First-principles data

| Formula | Symmetry | System | measured | Method | Remark | Result |
|---|---|---|---|---|---|---|
| Ac₃CuCl₃ | #221 | - | - | r²SCAN+rVV10 | - | average volume per atom 32.7 Å3/atom |
| Pt3TlAs | P4mm | - | - | DFT (r2SCAN) | - | total magnetic moment per atom 0.00 Bohr magnetons per atom |
| AuCd-type MoPt | - | +0.75% biaxial strain in the (010) plane | - | MACE-MPA-0 (machine-learned potential) | - | average volume per atom 15.4 Å3/atom |
| wurtzite magnesium selenide | #186 | - | - | PW91 | - | direction-averaged hole mass mh (harmonic mean) 0.507 m0 |
| Sc₃Ga₅O₁₂ | #7 | - | - | an optimally tuned hybrid with spin-orbit coupling | - | calculated bandgap energy 6.06 eV |
| defect chalcopyrite cadmium thiogallate | #82 | - | band gap 3.44 eV (298 K, direct; nature of gap disputed, absorption) | DD-r²SCANH with spin-orbit coupling | - | calculated bandgap energy 3.97 eV |
| Gd₂RhPd₃Sn₂ | #224 | - | - | DFT-PBE | - | heat of formation -0.78 eV/atom |
| SrAcAlSnO₆ | #146 | - | - | a calculation of effective masses (r²SCAN on HSE06's structure, without spin-orbit coupling) | - | hole effective mass in the lightest direction 1.79 m0; largest principal effective mass of holes 1.84 m0; splitting between the top two valence bands at the VBM 0.93 eV; minimum energy separation to the next conduction band for states near the CBM 1.46 eV; minimum VB1–VB2 splitting over states near the VBM 0.00 eV |
| A15 V₃Rh | - | - | volume 13.54 Å³/atom (diffraction) | DFT (LDA) | - | average volume per atom 12.8 Å3/atom |
| scandium arsenide (ScAs) | #216 | - | - | DFT (LDA) | - | calculated smallest valence-to-conduction band gap at the same k-point 1.479 eV |
| silicon carbide (SiC) | #194 | - | SiC (24-layer polytype, R3m): volume 10.37 Å³/atom (diffraction) | PET-OMat-S (machine-learned potential) | - | average volume per atom 8.5 Å3/atom |
| Tl₂Cu₂SnSe₄ | #21 | - | - | hybrid DFT (HSE06) | - | calculated minimum vertical gap between the valence and conduction bands 1.31 eV; crystallographic density Dx 6.68 g/cm^3 |
| CaZn₂P₂ | #164 | -3% uniaxial strain along [0001], other dimensions held | - | PET-OMat-S (machine-learned potential) | - | strain energy Es 6.774 meV/atom; axial stress under uniaxial loading (tensile positive) -3.728 GPa |
| BeZnS₂ | #156 | -1% uniaxial strain along [0001] | - | PBEsol on HSE06 bands with spin–orbit coupling | - | one-third of the trace of the electron mobility tensor at 300 K 78.99 cm²/Vs; μn (∥ stress, 300 K) 67.82 cm²/Vs; average μe perpendicular to the stress direction at T = 300 K 84.57 cm²/Vs; hole mobility μh at 300 K (averaged over directions) 52.41 cm²/Vs; longitudinal hole mobility μh (along the stress, T = 300 K) 38.38 cm²/Vs; average μh normal to the stress axis at 300 K 59.43 cm²/Vs |
| CdZn₂SeTe₂ | #156 | - | - | Stillinger-Weber (force field) | - | polycrystalline shear modulus in the Voigt-Reuss-Hill approximation 23.55 GPa; Young's modulus E in the Hill approximation 61.88 GPa; elastic stiffness constant C11 83.78 GPa; elastic stiffness constant C12 38.97 GPa; elastic stiffness constant C13 38.55 GPa; elastic stiffness constant C33 100.4 GPa |
| PbSnO₂ | #99 | freestanding sheet, 3 layers | - | rev-vdW-DF2 | - | cleavage energy Ecl 0.66 J/m² |
| Sr₂CoScPO₃ | #129 | - | - | DFT (r2SCAN) | - | α_sol (flat surface) 74 %; −ε1/ε2 at 633 nm 0.00; reflectance (633 nm) 24 %; daylight transmittance at a film thickness of 10 nm 66 %; difference in reflectivity between polarization directions at a wavelength of 633 nm 8 points; principal plasma energy ratio ħω_p,mid/ħω_p,max 1 |
| rutile stannic oxide | - | +3% biaxial strain in the (001) plane | unstrained SnO2 (P42/mnm): thermal conductivity 30.4 W/(m K) (328 K), thermal conductivity 98 W/(m K) (along c, 300 K); unstrained SnO2 (rutile, P42/mnm): thermal conductivity 55 W/(m K) (in the basal plane) | DFT-PBEsol | - | lowest zone-center optical phonon frequency (negative if imaginary) 127.5 cm-1; average κL at 300 K 32.54 W m⁻¹ K⁻¹; κL perpendicular to c at 300 K 23.76 W m⁻¹ K⁻¹; phonon thermal conductivity along the c-axis at 300 K 50.10 W m⁻¹ K⁻¹; κl,avg (300 K, no isotope scattering) 34.21 W m⁻¹ K⁻¹ |
| wurtzite indium(III) antimonide | #186 | started as wurtzite | InSb (zinc blende, F-43m): highest zone-centre phonon 180 cm⁻¹ (Raman spectroscopy) | PET-OMAD-S (machine-learned potential) | without LO-TO splitting | highest-frequency Γ mode without LO–TO splitting 174 cm-1 |
| Be(OH)F | #31 | - | - | hybrid DFT (HSE06) | - | calculated bandgap energy 7.80 eV |
| niobium diphosphide (NbP₂) | #12 | - | - | DFT (r2SCAN) | - | photon-energy span of the hyperbolic band 0.00 eV; chroma √(a*² + b*²) 1; CIE L* 74; a* (CIE 1976 L*a*b*) 0.00; CIELAB yellow-blue coordinate b* 1; α_sol (flat surface) 53 % |
| KCaP | #194 | - | - | DFT (r2SCAN) | - | calculated minimum vertical gap between the valence and conduction bands 1.85 eV |
| CdZnS2 | P-4m2 | - | - | DFT-PBEsol | - | lowest zone-center optical phonon frequency (negative if imaginary) 61.84 cm-1; average κL at 300 K 14.38 W m⁻¹ K⁻¹; κL perpendicular to c at 300 K 14.71 W m⁻¹ K⁻¹; phonon thermal conductivity along the c-axis at 300 K 13.71 W m⁻¹ K⁻¹; κl,avg (300 K, no isotope scattering) 15.37 W m⁻¹ K⁻¹ |
| lithium zirconium nitride (Li₂ZrN₂) | #164 | - | - | DFT (r2SCAN) | - | calculated minimum vertical gap between the valence and conduction bands 2.81 eV |